Calculated properties

When the silver titanium selenide AgTi3Se6 (R-3) is calculated with DFT (r2SCAN), the ε2^inter(3 eV) is 8.1 and the ε2^inter(5 eV) is 7.0.
When LiCdSeCl (R3m) is calculated with DFT (LDA) (remark: doubtful: it includes the strain energy of another functional's geometry), the formation energy from the elements is -1.15 eV atom⁻¹.
When Bi12CoTa3O28 (P1) is calculated with DFT (r2SCAN), the incompressibility is 102 GPa.
We ran r2SCAN+rVV10 on elemental nitrogen (P63/mmc) (+3% uniaxial strain along [11-20]) and found that its mean atomic volume is 19.3 A^3/atom.
We ran DFT (r2SCAN) on the barium gold silicide BaAu2Si2 (P4/nmm) and found that its plasma frequency is 4.99 eV, its root-mean-square Fermi velocity is 6.95 ×10⁵ m/s, its resistivity–mean free path product (ρλ) is 14.4 ×10⁻¹⁶ Ω m², its smallest principal plasma frequency is 3.49 eV, its highest plasma frequency ωp in any direction is 5.59 eV and its resistivity × MFP along the best axis is 11.5 ×10⁻¹⁶ Ω m².
We ran r2SCAN+rVV10 on Rb3PbCl5 (Pnma) and found that its gravimetric heat capacity at constant volume (298 K) is 0.341 J/g·K.
When Ag16Hg8CoSn7Se8S24 (Cm) is calculated with r2SCAN+rVV10 (remark: the magnetic order is undecided), the net magnetic moment μ is 0.05 μB/atom.
In experiments on Na2ZnSn2S6 (Fdd2), the volume is 25.28 Å³/atom (293 K, diffraction). We ran optB88-vdW on the sodium zinc tin sulfide Na2ZnSn2S6 (Fdd2) and found that its mean atomic volume is 25.6 A^3/atom.